Calculated properties

compound & space group & case & method & remark & result & experimental value \\
\hline
NaScTiO4 & Pnma & - & r2SCAN & - & electron self-trapping energy 0.64 eV; depth of the self-trapped electron's level 1.59 eV; depth of the level of an electron self-trapped on Ti 1.59 eV & - \\
SO$_{3}$I$_{3}$Cl & P2$_{1}$, monoclinic & - & HSE06+D3 & - & theoretical band gap 2.51 eV & - \\
Ba4Mo13O14N7 & Pmna & - & r2SCAN & - & bulk modulus 224 GPa & - \\
antifluorite Rb$_{2}$Se & - & +1.5% equibiaxial strain in (001), other strain components zero & r2SCAN & - & theoretical smallest direct gap 2.410 eV & - \\
intermetallic Sr$_{2}$Mg$_{17}$ & R-3m, rhombohedral & wavelength: 350, thickness: 10 & PBEsol, for the best-conducting or the mean polarisation & - & energy of the lowest plasmon for the best-conducting or the mean polarisation 10.04 eV & - \\
NaCl-type BaS & - & biaxially strained by -2.4% in the (110) plane & PBE+D3 & - & lowest optical phonon at the zone centre (negative if imaginary) 137.8 cm⁻¹; mean electronic relative permittivity 4.890; long-wavelength refractive index (mean over directions) 2.211 & unstrained BaS (B1, rock salt, Fm-3m): refractive index = 2.155 (at 589 nm); unstrained BaS (rock-salt, Fm-3m): electronic permittivity = 4.5 \\
Ba3Al2Si2 & Immm & - & r2SCAN & - & density 3.91 g/cm³; energy above competing phases -20 meV/atom; cohesive energy 3.69 eV/atom; states at Fermi level 0.39 per eV per atom & - \\
LuOCl & P4/nmm, tetragonal & compare: structure & PBE & - & volume in PBE 19.67 Å³ per atom; formation energy in PBE -2.968 eV per atom & LuOCl (phase not stated): formation enthalpy = -227 kcal/mol (298 K) \\
InGaPAs & R3m, rhombohedral & - & r2SCAN+rVV10 & doubtful: it includes the strain energy of another functional's geometry & formation energy -0.39 eV per atom & - \\
TaS2 & R-3m & sheet, 3 layers & vdW-DF-cx & - & cleavage energy 0.51 J/m² & - \\
intermetallic ZrNi$_{2}$Ga & Fm-3m, cubic & using the TiNi$_{2}$Ga cell parameters & PBEsol & - & elastic constant C44 43.63 GPa; largest spin moment on one atom 0.000 μB; Poisson's ratio (Hill average) 0.424; longitudinal speed of sound in a polycrystal 5.958 km/s; transverse speed of sound in a polycrystal 2.168 km/s; elastic Debye temperature 317.9 K & unstrained ZrNi2Ga (cubic L2_1 Heusler, Fm-3m): Debye temperature = 300 K (calorimetric, low-temperature specific heat in field above Hc2) \\
D022 VAl$_{3}$ & I4/mmm, tetragonal & -0.8% [110] uniaxial strain & PBEsol & - & lowest optical phonon at the zone centre (negative if imaginary) 222.0 cm⁻¹ & - \\
NaBa$_{4}$Sb$_{3}$O & I4/mcm, tetragonal & - & MACE-MPA-0+D3(BJ) (machine-learned potential) & - & bulk modulus 30 GPa & - \\
LaThTe$_{2}$Cl$_{3}$ & P4/nmm, tetragonal & - & r2SCAN+rVV10 & - & volume 28.4 Å³ per atom & - \\
CaLa$_{3}$V$_{4}$O$_{12}$ (calcium lanthanum vanadium oxide) & Pm, monoclinic & - & r2SCAN & - & density 6.06 g/cm³; energy above competing phases 0 meV/atom; cohesive energy 6.56 eV/atom; states at Fermi level 0.21 per eV per atom & - \\
PdSeCl & C2/m, monoclinic & - & r2SCAN+rVV10 & - & magnetic moment 0.00 μB per atom & - \\
Ca$_{2}$Ni$_{5}$B$_{2}$ (calcium nickel boride) & R-3m, rhombohedral & - & PBE & - & density 5.68 g/cm³; energy above competing phases 8 meV/atom; cohesive energy 4.80 eV/atom; states at Fermi level 0.51 per eV per atom & - \\
Tl2PS3 & P-1 & - & r2SCAN+rVV10 & - & theoretical band gap 2.18 eV & - \\
HAsO$_{2}$ & Pc, monoclinic & - & r2SCAN & - & magnetic moment 0.00 μB per atom & - \\
Li11Ge2Si2 & C2/m & - & r2SCAN & - & lowest plasma frequency of any direction 1.56 eV; highest plasma frequency of any direction 4.30 eV; root-mean-square Fermi velocity 5.40 10⁵ m/s; resistivity times mean free path 31.2 10⁻¹⁶ Ω m²; resistivity times mean free path, along the best axis 16.7 10⁻¹⁶ Ω m²; resistivity times mean free path, along the worst axis 94.7 10⁻¹⁶ Ω m² & - \\
Ba2Pd6Sb & C2/m & - & r2SCAN & - & theoretical band gap 0.00 eV & - \\
VOCl$_{2}$ & Imm2, orthorhombic & - & r2SCAN+rVV10 & - & magnetic moment 0.00 μB per atom & - \\
LiCuSb$_{2}$S$_{4}$ & P2$_{1}$/m, monoclinic & - & r2SCAN+rVV10 & - & static dielectric constant 21.6 & - \\
K$_{3}$W$_{5}$O$_{15}$ (potassium tungsten oxide) & P4/mbm, tetragonal & - & r2SCAN & the magnetic order is undecided & largest atomic moment 0.04 μB; magnetisation 0.01 T; size of the spin polarisation at Fermi level 18 % & - \\
TcO$_{3}$F & P2$_{1}$/c, monoclinic & - & r2SCAN+rVV10 & - & theoretical Kane energy of the transition across the least direct gap 0.56 eV & - \\
3C-SiC & F-43m & - & HSEsol & - & theoretical band gap 2.19 eV & band gap = 2.2 eV (3C, bulk) \\
Ag$_{3}$RhNb$_{2}$S$_{6}$ (silver rhodium niobium sulfide) & R-3m, rhombohedral & - & r2SCAN & - & density 5.80 g/cm³; energy above competing phases 12 meV/atom; cohesive energy 4.49 eV/atom & - \\
MoTa2C3 & P-3m1 & - & PET-OMat-S (machine-learned potential) & - & bulk modulus 315 GPa & - \\
antiperovskite La$_{3}$InO & - & - & r2SCAN & - & formation energy -1.60 eV per atom & - \\
NaGeTe & P4/nmm, tetragonal & - & r2SCAN, from the optical spectrum & - & plasma energy of the free electrons 3.62 eV & - \\
α-NaFeO2-type NaInO2 & R-3m & on the lattice of CuInO2 & revPBE+D3(BJ) & - & theoretical smallest direct gap 1.511 eV & unstrained NaInO2 (R-3m): band gap = 3.9 eV (powder) \\
BaS$_{2}$ (barium sulfide) & C2/c, monoclinic & - & G0W0 with spin-orbit coupling & - & theoretical band gap 3.52 eV & BaS2 (C2/c): band gap = 2.72 eV (nanostructure, diffuse reflectance) \\